First-principles data

With DFT-PBE, we obtain for tetragonal Ga2Hg2K (I4/mmm) a density of 7.04 g/cm3, an E_compound − E_competing phases of 89 meV per atom, a cohesive energy of the solid of 1.40 eV per atom and a DOS at the Fermi level of 0.51 per eV per atom.

With DFT-HSE06, we obtain for orthorhombic ThPo2O6 (Immm) a calculated VBM–CBM gap of 3.49 eV.

Calculations on rhombohedral NaPCO (R3m) with PBE0 yield a calculated VBM–CBM gap of 4.17 eV.

Calculations on cubic Cd3BeTe4 (P-43m) with DFT (LDA) yield an E_mix (ref. CdTe and BeTe, both F-43m) of 28.66 meV per atom.

With DFT-PBE, we obtain for Cu2Al3 (P-3m1) an electronic DOS in a window of about ±0.4 eV centered on the Fermi energy of 0.288 states/eV per atom.

With DFT-PBEsol, we obtain for orthorhombic NiTiGe2 (Pmn2_1) a bulk modulus B of 116 GPa.

Experiment gives NbN (Fm-3m) a plasma energy of 8.89 eV (film, Drude-Lorentz fit to a published dielectric function) and a plasma energy of 7.17 eV (film, 295 K, Drude-Lorentz fit to published optical spectra). With DFT-PBEsol, we obtain for δ′-NbN (P63/mmc) (+2% biaxial strain in the (0001) plane) an electronic DOS in a window of about ±0.2 eV centered on the Fermi energy of 0.238 states/eV per atom, an average band velocity magnitude at EF of 4.776 10⁵ m/s, a polarization-averaged intraband plasma energy of 3.714 eV, an in-plane Drude plasma frequency of 3.462 eV, an unscreened plasma frequency along c of 4.173 eV and a mean ρ0 × λ over crystal directions of 18.46 10⁻¹⁶ Ω m².

Calculations on Pb2(BF4)IF2 (Cmm2) with optB86b-vdW yield a density of 5.97 g/cm3 and an E_compound − E_competing phases of 31 meV per atom.

Experimentally, unstrained AlNaSi (P4/nmm) has a volume of 21.03 Å³/atom (diffraction). Calculations on tetragonal AlNaSi (P4/nmm) ((001) in-plane biaxial strain of -1%) with SevenNet-0 (machine-learned potential) yield a volume of 21.1 Å3/atom.

Calculations on LiTi2Ga (Fm-3m) with DFT-r2SCAN yield a formation energy of -0.18 eV per atom.

As measured, BAs (zinc blende, F-43m) at ambient pressure has a smallest direct gap of 4.12 eV (300 K, spectroscopic ellipsometry). With GW (G0W0 from PBE), we obtain for cubic boron arsenide (F-43m) (under 5 GPa) a calculated Eg (direct) of 4.154 eV.

With r²SCAN+U, we obtain for Ra2GdWO6 (P-6m2) (remark: the magnetic order is undecided) a site magnetic moment (max.) of 6.83 μ_B, a magnetization of 0.19 T and an E(lowest non-FM order) − E(FM) of -2 meV per magnetic atom.

Experiment gives B6As (R-3m) a density of 3.583 g/cm³ (boron carbide type, rhombohedral, 300 K, X-ray) and a = 6.142, c = 11.892 Å (rhombohedral, hexagonal axes). Calculations on rhombohedral boron subarsenide (R-3m) with DFT-PBEsol yield a density of 3.608 g/cm3, a ⟨dNN⟩ of 1.782 Å, a lattice parameter a of 6.133 Å, a lattice parameter c of 11.85 Å and a mean As-site bond distance (CN = 3) of 1.998 Å.

With DFT-HSE06, we obtain for monoclinic KRbI2Br4 (P2/m) a calculated smallest direct band-gap energy Eg,dir of 2.72 eV and a calculated E_gap with SO coupling of 2.51 eV.

With DFT-r2SCAN, we obtain for CsAlTiO4 (Imm2) a density of 3.50 g/cm3, an E_compound − E_competing phases of 13 meV per atom and a cohesive energy of the solid of 5.96 eV per atom.

With WC, we obtain for sulvanite-type copper vanadium selenide a directionally averaged hole effective mass (harmonic mean) of 0.566 m₀.

Calculations on rhombohedral Ti2B2O (R-3m) with DFT-r2SCAN yield a density of 4.90 g/cm3, an E_compound − E_competing phases of 71 meV per atom, a cohesive energy of the solid of 6.64 eV per atom and a DOS at the Fermi level of 0.23 per eV per atom.

With DFT-r2SCAN, we obtain for rhombohedral BaBH4I (R3m) a calculated VBM–CBM gap of 5.19 eV.

Calculations on monoclinic RuRbCl6 (C2/c) with r²SCAN+rVV10 yield a density of 3.27 g/cm3, an E_compound − E_competing phases of -13 meV per atom and a cohesive energy of the solid of 3.10 eV per atom.

With DFT-PBE, we obtain for Rb2HgO2 (I4/mmm) a conduction-band effective mass of 0.77 m₀.

With DFT-PBEsol, we obtain for trigonal Mg2SrN2 (P-3m1) ([11-20] axis strained uniaxially by -1.6%) a volume of 14.1 Å3/atom.

Calculations on wurtzite ZnO (P63mc) with Tersoff (force field) yield a min. optical phonon freq. at Γ (imag. as negative) of 115.8 cm⁻¹.

With DFT-r2SCAN, we obtain for tetragonal Ir4Ru2P3 (I-4m2) a density of 13.89 g/cm3, a cohesive energy of the solid of 6.14 eV per atom and a DOS at the Fermi level of 0.65 per eV per atom.

With DFT-PBEsol, we obtain for cubic Hf4Mg3SnO12 (Im-3) a calculated Eg (direct) of 3.987 eV.